First-principles data

trigonal Zn₂Te₃I₄ in P3̄m1 / r2SCAN+D4 / K0 20 GPa
tetragonal Mo₂WB₂ in P4/mbm / DFT-PBEsol / K0 331 GPa
orthorhombic NaNpO₂(CO₃) in Pmn2₁ / DFT-r2SCAN / K0 42 GPa
orthorhombic strontium bismuth niobium oxide in Cmc2₁ / DFT-r2SCAN / K0 72 GPa
cubic Li₂AuTl in F4̄3m / DFT-r2SCAN / K0 54 GPa
HfTiNb2Si4 in Pmmm / MACE-MPA-0 (machine-learned potential) (remark: doubtful: the cell is unstable against strain in DFT) / K0 149 GPa
rhombohedral In₃Te₄ in R3̄m / r2SCAN+rVV10 / K0 34 GPa
GdMnO3 in Pnma / r2SCAN+U / K0 165 GPa; vs experimental value: bulk modulus = 175 GPa (orthorhombic perovskite, 300 K, synchrotron powder XRD in DAC)
monoclinic ordered CuScS₁.₅Te₀.₅ in C2 / DFT-PBEsol / K0 77 GPa
tetragonal ordered Mg₀.₂₅Hg₀.₂₅Zn₀.₅S in P4̄m2 / PET-OMAD-S+D3(BJ) (machine-learned potential) / K0 71 GPa
TaCoGa5 in P4/mmm / DFT-r2SCAN / K0 137 GPa
trigonal Ti₄In₂CN in P3̄m1 / DFT-r2SCAN / K0 144 GPa
orthorhombic YNiAg in Cmcm / DFT-r2SCAN / K0 88 GPa
Ir6Bi5S2 in R-3m / DFT-r2SCAN / K0 87 GPa
tetragonal YSc(AsO₄)₂ in I4̄m2 / DFT-r2SCAN / K0 147 GPa
rhombohedral Y₃SbO₆ in R3̄ / DFT-PBEsol / K0 143 GPa